{"formula": "Al1 As3 B1 Ga1", "sg": "P3m1, #156", "case": "(112̄0) in-plane biaxial strain of +1%", "xc": "PBEsol", "lowest optical-branch frequency at the BZ center (negative for an imaginary mode) [cm^-1]": 59.46, "mean κ_lat (T = 300 K) [W/(m·K)]": 22.77, "κ_ph(300 K) perpendicular to the c axis [W/(m·K)]": 25.52, "c-axis phonon thermal conductivity κ_ph at T = 300 K [W/(m·K)]": 17.27, "average lattice thermal conductivity of the isotopically pure crystal at 300 K [W/(m·K)]": 23.11}
{"formula": "alpha-MoCl3", "sg": "C2/m", "xc": "r2SCAN", "atomic volume [Å3/atom]": 24.9, "experiment": "volume 22.22 Å³/atom (diffraction)"}
{"formula": "ordered AlP₀.₅Sb₀.₅", "sg": "P4̄m2, #115", "case": "under uniaxial strain of +1.5% in the [001] direction", "xc": "PET-OMAD-S (machine-learned potential)", "atomic volume [Å3/atom]": 24.5}
{"formula": "Ba1 Ca1 Cs2 Sb2", "sg": "P4̄m2, #115", "xc": "r²SCAN+rVV10", "calculated density [g/cm³]": 4.02, "ΔE vs. competing phases [meV per atom]": 63, "crystal binding energy relative to isolated atoms [eV/atom]": 2.89}
{"formula": "Nb1 S4 W1", "sg": "Cm, #8", "case": "2D sheet, 2-layer", "xc": "PBE+D3(BJ)", "energy of cleavage [J m⁻²]": 0.65}
{"formula": "Ca1 O6 V2", "sg": "C2/m, #12", "xc": "r2SCAN", "K_0 [GPa]": 34, "experiment": "bulk modulus 49.1 GPa (powder, high-pressure synchrotron X-ray diffraction)"}
{"formula": "cotunnite-type CaH₂", "sg": "Pnma, #62", "xc": "r2SCAN", "magnetic moment per atom [μB/atom]": 0.00}
{"formula": "ordered In₀.₅Sc₀.₅N", "sg": "R3m, #160", "xc": "PBEsol", "computed lowest direct band-gap energy E_dir [eV]": 1.333}
{"formula": "Bi1 Cs1 Nb2 O7", "sg": "Amm2, #38", "xc": "r2SCAN", "calculated density [g/cm³]": 6.04, "ΔE vs. competing phases [meV per atom]": 20, "crystal binding energy relative to isolated atoms [eV/atom]": 5.71}
{"formula": "Al1 Li5 Mg1 Sn1", "sg": "R3m, #160", "case": "NSP calculation", "xc": "r2SCAN", "enthalpy of formation [eV/atom]": -0.24}
{"formula": "F3 O1 Pa1", "sg": "P4₁22, #91", "xc": "r2SCAN", "enthalpy of formation [eV/atom]": -3.96}
{"formula": "anatase (TiO₂)", "xc": "PBE", "average electron effective mass [mₑ]": 0.61, "experiment": "electron mass 1 m_e (anatase, single crystal)"}
{"formula": "YIrBi", "sg": "F-43m", "xc": "isotropic Eliashberg theory in PBEsol", "superconducting critical temperature T_c from the isotropic Eliashberg equations [K]": 1.0}
{"formula": "Mn3TeS2", "sg": "Cmcm", "xc": "r2SCAN", "magnetic moment per atom [μB/atom]": 0.00}
{"formula": "Ca1 N2 Zn2", "sg": "P3̄m1, #164", "case": "temperature: 300", "xc": "self-consistent phonons (a learned potential corrected by r²SCAN, on DFT's structure as the potential relaxed it when warm)", "static frequency of the softest supercell mode at 300 K from SCPH with an r2SCAN-corrected MLIP [cm^-1]": 53, "lowest static phonon frequency among unit-cell-doubling modes at 300 K from SCPH using an r²SCAN-corrected interatomic potential [cm^-1]": 90, "static SCPH frequency of the lowest zone-center optical mode at 300 K using an r2SCAN-corrected MLIP [cm^-1]": 151, "SCPH anharmonicity parameter σ at T = 300 K with an interatomic potential corrected to the r2SCAN level": 0.24, "V(300 K) from SCPH with an ML potential corrected to r²SCAN [Å3/atom]": 12.43, "F_vib(300 K, SCPH, r2SCAN-corrected MLIP) [meV per atom]": 22.1}
{"formula": "CuHS", "sg": "P212121", "xc": "PBE", "computed E_g (direct) [eV]": 1.70}